DFT results

When As2Te3 (C2/m) is measured, the volume is 28.35 Å³/atom (300 K, diffraction). r2SCAN+rVV10 gives As2Te3 in P21/c an average volume per atom of 31.6 A^3/atom. r2SCAN+rVV10 predicts that the TiSi-terminated Ti5Si3(0001) (Mn5Si3 structure)–Fe(110) interface (remark: this method failed its lab check) has an ideal work of separation (W_sep) of 3.85 J/m^2, a min(W_sep, 2γ_metal) of 3.85 J/m^2 and a wetting angle of 69 degrees. r2SCAN with HSE06 band edges predicts that a germanium dopant on a phosphorus site (Ge(P)) in α-iron tetraphosphide (site 4e at 0.07 0.72 0.86, in the growth that favours it most) has an E_form (EF at midgap) of 0.71 eV. r2SCAN gives Gd3ReO8 in #14 an occupation n_5d per Gd atom of 1.1, a normalized first moment of the occupied Gd 5d projected density of states about the VBM of -2.46 eV, an occupation n_4f per Gd atom of 7.1, a normalized first moment of the occupied Gd 4f projected density of states about the VBM of -2.27 eV, an occupation n_5d per Re atom of 3.8 and a normalized first moment of the occupied Re 5d projected density of states about the VBM of -5.36 eV. Measurements on MgF2 (P42/mnm) find an electronic permittivity of 1.9 (rutile). r2SCANh predicts that rutile MgF2 in P42/mnm has an electronic dielectric constant of 1.92. r2SCAN+rVV10 gives AcS in #225 a spectral reflectance R(λ) at 450 nm of 22 %, a spectral reflectance R(λ) at 550 nm of 69 %, a spectral reflectance R(λ) at 633 nm of 80 % and a spectral reflectance R(λ) at 650 nm of 82 %. r2SCAN+rVV10 with HSE06 band edges gives Tb on Cd's site in Cd3TeS2 in Fdd2 (site 16b at 0.0 0.24 0, in the growth that favours it most) a formation energy at the VBM for charge state +1 of -0.09 eV and a formation energy at the VBM for charge state 0 of 1.56 eV. r2SCAN gives Ag2MnCr2Se6(001) surface in #12 (terminated by half a plane of Ag, with 3 Se beneath) a mean of the two principal surface stresses (tension positive) of -0.2 N/m. r2SCAN gives CaY2Zn9 in #166 a spectral width of the hyperbolic regime of 0.00 eV and an avg. Im ε_inter for λ from 800 to 2500 nm of 41. r2SCAN+rVV10 predicts that BaGa2As2 in #14 has a centroid of the Ba-projected phonon DOS of 79 cm^-1, a centroid of the Ga-projected phonon DOS of 159 cm^-1 and a centroid of the As-projected phonon DOS of 153 cm^-1. r2SCAN+rVV10 predicts that SrAl2Te2Se2 in #66 (at 600 K) has a frequency below which phonons contribute 50% of κL in 100 nm grains of 42 cm^-1 and a frequency below which phonons contribute 90% of κL in 100 nm grains of 336 cm^-1. HSE06 gives CsRb3AuICl2 in #6 a theoretical smallest valence-to-conduction band gap at the same k-point of 3.755 eV. a photovoltaic cell's simulation (drift-diffusion, with HSE06's gap and AMSET on r2SCAN's bands) gives IrSbTe in P213 a solar cell efficiency of 9.5 %, a fill factor (FF) under sunlight of 72 %, a Jsc/Pin under sunlight of 242 mA/W and an open-circuit voltage (VOC) in sunlight of 0.54 V. r2SCAN+U+rVV10 predicts that MgMnI4 in #166 has a formation energy relative to the convex hull of 0.0 meV atom⁻¹, a mass density of 4.76 g/cm3 and a formation energy E_f calculated with spin–orbit coupling (SOC) of -1.017 eV per atom. r2SCAN predicts that MgPdAl3 in #62 has a CIE 1976 lightness of 86, a CIELAB a* (+ red, − green) of 1, a b* value of 0.00 and a metric chroma C*ab of 1. r2SCAN predicts that Rb3Ac3ZrO8 in R-3m has a m* of holes parallel to the (001) plane of 0.99 m_e and a hole effective mass along [001] of 4.2 m_e. PBEsol gives Hf2ZrAgN in #123 a softest optical mode frequency at q = 0 (negative if unstable) of 103.8 cm^-1. r2SCAN gives TaFe5 in F-43m a CIE 1976 lightness of 82, a CIELAB a* (+ red, − green) of -3, a b* value of 9 and a metric chroma C*ab of 9. r2SCAN predicts that RhIrPt2 in #160 has a shortest Rh–Ir bond length of 2.64 Å and a dNN(Pt–Pt) of 2.74 Å. r2SCAN predicts that Li2CaSiO4 in I-42m has a lattice thermal conductivity κa at 300 K from r2SCAN BTE calculations of 8.87 W/(m K), a κph(300 K) parallel to b from the Peierls–Boltzmann equation at the r²SCAN level of 8.87 W/(m K), a c-axis lattice thermal conductivity at 300 K from the Boltzmann transport equation with r2SCAN of 5.86 W/(m K), a κ-weighted median phonon MFP (r2SCAN, BTE, 300 K) of 21.4 nm, a r2SCAN-BTE orientationally averaged lattice thermal conductivity at 300 K in the isotopically pure limit of 8.01 W/(m K) and a fractional four-phonon contribution to the inverse lifetime of heat-carrying phonons at 300 K from Boltzmann transport theory at the r2SCAN level of 12.0 %. r2SCAN+rVV10 gives C8H18S2Te in #15 a theoretical min. direct gap of 2.95 eV and a theoretical SOC-corrected band gap of 2.89 eV. r2SCAN+rVV10 predicts that Pd(NO3)2·2H2O in #14 has a valence-band separation Ev1 − Ev2 of 0.00 eV. HSE06 gives RhPtAg in #129 an incompressibility of 187 GPa. r2SCAN predicts that FeNiPt in Cc has a free-carrier plasma frequency of 4.84 eV, an RMS Fermi velocity of 4.23 ×10⁵ m/s, a figure of merit ρ0λ of 11.9 ×10⁻¹⁶ Ω m², a min. plasma freq. of 4.48 eV, a maximum plasma energy ħω_p of 5.26 eV and a figure of merit ρλ along the optimal transport axis of 9.41 ×10⁻¹⁶ Ω m². r2SCAN predicts that Y2AlSi2 in #71 has a magnetic moment per atom of 0.00 μB per atom. r2SCAN predicts that YRu2P2 in #139 has a shortest Ru–P bond length of 2.34 Å and a shortest Y–P bond length of 3.10 Å. r2SCAN + SOC predicts that mobile holes (h⁺) in BaP8 in #2 (remark: The undoped crystal's own electrons and holes change the coefficient by 10 μV/K or more up to 10¹⁸ per cm³ at 900 K, and the second set's often at heavier doping and lower temperature too. Those values hang on the gap, and on giving electrons and holes the same relaxation time. r2SCAN usually makes a gap too narrow. HSE06 gives these bands a gap of 1.44 eV) has a largest ratio of power factor to scattering time at 300 K of 9.7 ×10¹⁰ W/(m K² s), a largest ratio of power factor to scattering time at 600 K of 18 ×10¹⁰ W/(m K² s) and a largest ratio of power factor to scattering time at 900 K of 21 ×10¹⁰ W/(m K² s). HSE06 predicts that Sr2TeSe2 in #139 (at 3 GPa) has a theoretical band-gap energy of 1.56 eV. r2SCAN gives Sc2Pd3Si5 in #72 a spectral reflectance R(λ) at 450 nm of 51 %, a spectral reflectance R(λ) at 550 nm of 51 %, a spectral reflectance R(λ) at 633 nm of 54 % and a spectral reflectance R(λ) at 650 nm of 54 %. r2SCAN+U and HSE06 gives iron(II) selenate in #63 a maximum polar-mode LO frequency ωLO of 943 cm^-1. r2SCAN gives Sr3Pd2Ga9 in #71 a real dielectric function ε1(633 nm) of -4.8 and an imaginary part of the dielectric constant at a wavelength of 633 nm of 22. r2SCAN predicts that V3Cr2B6 in Cmmm has an EFG Vzz (Cr) of -2.01 ×10²¹ V/m², an EFG asymmetry parameter η at the Cr site of 0.73, an unsigned quadrupole coupling constant (QCC) of Cr of 7.31 MHz and a position of the highest-frequency peak in the chromium NQR spectrum of 3.96 MHz.